HSE06 run on Zn2PbSrF8 [I-4, #82] finished: computed band gap = 6.55 eV
LDA run on CaSbS2F [P4/nmm, #129] finished: computed band gap = 0.00 eV
HSE06 run on TiAs2O7 [P2_1/c, #14] finished: computed band gap = 4.77 eV
r2SCAN run on AgBiW2O8 [C2/m] finished: computed band gap = 2.92 eV
PBE0 run on Tl6SI4 [P4/mnc, #128] finished: computed band gap = 2.97 eV [expt.: band gap = 2.04 eV (direct)]
PBEsol run on rock-salt HgTe [Fm-3m] finished: computed band gap = 0.00 eV [expt.: HgTe (zincblende, F-43m): band gap = 0.0 eV (298 K, zero-gap, direct)]
HSE06 run on LiPdI4O12 [P-1, #2] finished: computed band gap = 2.36 eV
BEEF-vdW run on MnVSn2Se8 [P-1] (remark: not the ground state; doubtful: it relaxed to a cell whose proportions differ from the given one's by over 8%) finished: computed band gap = 0.00 eV
HSE06 run on PdCu2TlBr8 [P2/m, #10] finished: computed band gap = 0.00 eV
r2SCANh run on c-HfO2 finished: computed band gap = 5.17 eV [expt.: HfO2 (phase not stated): band gap = 5.9 eV]
r2SCAN+rVV10 run on MgCdZnTeSe2 [Pm] finished: computed band gap = 1.50 eV
HSE06 run on fangite (Tl3AsS4) finished: computed band gap = 2.18 eV [expt.: band gap = 1.8 eV]
HSE06 run on K2CrPN4 [I-4] finished: computed band gap = 0.59 eV
HSE06 run on BiMgBaH [P4/nmm, #129] finished: computed band gap = 1.19 eV
r2SCAN run on (1 1 0)-oriented Fe4MnHf5 surface [P4/mmm, #123], 6.6 Å film finished: computed band gap = 0.00 eV
LC-ωPBE run on NaHSe [P4/nmm, #129] finished: computed band gap = 8.30 eV
HSE06 run on FeN2 [Pnnm, #58] finished: computed band gap = 0.00 eV
r2SCAN+rVV10 run on MnZrP2S [I4/mmm, #139] finished: computed band gap = 0.00 eV
M05-2X run on Cd5PbS6 [R3, #146], on the lattice of PbCd5Se6 finished: computed band gap = 3.65 eV
HSE06 run on NbHf2Ge2 [P4/mbm, #127] finished: computed band gap = 0.00 eV
r2SCAN run on Al2GaInN3P [Cm, #8] finished: computed band gap = 0.24 eV
HSE06 run on CrTmCl6 [C2, #5] (remark: 4f levels left out) finished: computed band gap = 4.03 eV
HSE06 run on PbSe [P63/mmc] finished: computed band gap = 0.32 eV [expt.: PbSe (phase not stated): band gap = 0.26 eV (298 K, direct, at L, optical absorption)]
PBE run on ZrW2O8 [P213] finished: computed band gap = 3.64 eV [expt.: band gap = 4.0 eV]